Computed values

Formula  Space group  Case  Functional  Remark  Result  lab value
HfSnO4  Cmmm  -  r2SCANh  -  net magnetic moment μ 0.00 μB per atom  -
chalcopyrite Ga2AsP  I-42d  interstitial P, in the growth that favours it most  r2SCAN with HSE06 band edges  -  charge-state +1 formation energy (E_F at the VB maximum) 2.79 eV; charge-state 0 formation energy (E_F at the VB maximum) 3.59 eV; charge-state -1 formation energy (E_F at the VB maximum) 4.57 eV  -
CaSiN2  Pbca  -  optB88-vdW  -  lattice parameter a 5.131 Å; cell parameter along the b axis 10.213 Å; c lattice constant 14.859 Å  a = 5.123, b = 10.207, c = 14.823 Å (150 K, diffraction, on the paper's own axes)
cubic perovskite BaRuO3  Pm-3m  at 600 K  r²SCAN  metallic, and in good metals electrons carry most of the heat; the lattice part leaves out scattering by electrons, so may be too high  lattice thermal conductivity 3.5 W/m-K; lattice thermal conductivity κ_l in the absence of isotopic disorder 3.6 W/m-K; lattice thermal conductivity κ_L for 100 nm grains 3.0 W/m-K; phonon thermal diffusivity 1.2 mm²/s; volumetric heat capacity at constant volume 3.05 MJ/(m³ K); heat-capacity-weighted anharmonic linewidth-to-frequency ratio in percent 6.8  -
Cs5F6Tl  C2/m, #12  -  r²SCAN  -  electric field gradient (EFG) V_zz at thallium nuclei -0.46 ×10²¹ V/m²; η_Q(Tl) 0.11  -
X2 phase O5SiY2  -  -  GGA-PBEsol  -  high-frequency dielectric constant ε_∞ 3.57  electronic permittivity 3.11 (least principal value, infrared generalized ellipsometry)
Mn2O7RaSm2  I4/mmm, #139  -  r2SCAN+U  4f levels left out  DOS(E_F) (with SOC) 0.08 per eV per atom  -
CoCuO7V2  P1, #1  -  r2SCAN+U  -  single-crystal elastic constant C24 -3.1 GPa; single-crystal elastic constant C25 18.1 GPa; single-crystal elastic constant C26 21.7 GPa; single-crystal elastic constant C34 -14.8 GPa; single-crystal elastic constant C35 36.0 GPa; single-crystal elastic constant C36 6.5 GPa  -
K4H3Br  Pmmm  -  GGA-PBEsol  doubtful  m_h* (harmonic average over directions) 1.924 m_0  -
GaGeNRa2  P2_1/m, #11  -  r2SCAN+rVV10  -  theoretical band gap 0.20 eV  -
x-Ca2SiO4  P21/c  holes  HSE06+SOC  The holes are so heavy that they may hop rather than move in bands, which the calculation assumes  maximum power factor divided by relaxation time at 300 K 4.6 ×10¹⁰ W/(m K² s); maximum power factor divided by relaxation time at 600 K 5.8 ×10¹⁰ W/(m K² s); maximum power factor divided by relaxation time at 900 K 5.9 ×10¹⁰ W/(m K² s)  -
Gd5La3O12  I2_12_12_1, #24  at 600 kelvin  r²SCAN  -  median mean free path of heat-carrying phonons 47 nm; median phonon group velocity (heat-carrying modes) 2.7 km/s; median τ_ph (heat carriers) 15 ps  -